When zinc blende BeS (at 9 GPa) is calculated with DFT (PBEsol), the mean lattice thermal conductivity at 300 K is 296.6 W/(m K) and the mean lattice thermal conductivity at 300 K with a single isotope of each element is 354.7 W/(m K).
We ran WC on cubic TiTaCu2 (Fm-3m, no. 225) (fixed TiTaMo2 cell) and found that its density of states within about 0.2 eV of the Fermi level is 1.257 states/eV per atom and its mean Fermi velocity is 1.895 10⁵ m/s.
When AlB2-type ZrB2 (P6/mmm) (at 5 GPa) is calculated with r2SCAN meta-GGA, the volume is 10.1 Å³/atom. As measured, ZrB2 (P6/mmm) at ambient pressure has a volume of 10.18 Å³/atom (diffraction).
We ran VASP (PBEsol) on SnSe doped to 10^19.03 cm⁻³ with sodium, grown at 380 °C in 10^−2 bar of hydrogen with the anion chemical potential a fraction 1 of the way from the anion-poor to the anion-rich limit, and subsequently annealed at 250 °C and found that its log10 of the holes per cm³ is 19.81, its log10 of the solubility per cm³ is 20.46 and its supersaturation is -0.338 eV.
We ran HSE06 hybrid DFT on monoclinic Ca4HgO5 (C2, no. 5) and found that its calculated band gap is 3.24 eV.
We ran r2SCAN meta-GGA on calcite CaCO3 (R-3c, no. 167) and found that its volume is 12.3 Å³/atom. In the lab, it shows a volume of 12.22 Å³/atom (diffraction).
We ran r2SCAN+D4 on 2H-MoS2 (P63/mmc) and found that its Fröhlich coupling α of the holes is 0.010, its binding of the holes' large polaron is 0.500 meV, its static permittivity behind the polarons is 11.7 and its mean energy of the longitudinal polar phonons is 50 meV.
We ran anisotropic Eliashberg theory in PBEsol on orthorhombic CuTe2 (Pnnm, no. 58) and found that its superconducting temperature by anisotropic Eliashberg theory is 1.7 K. As measured, CuTe2 (Pa-3) has a superconducting temperature of 1.3 K (roughly, by transport and specific heat, on a single crystal).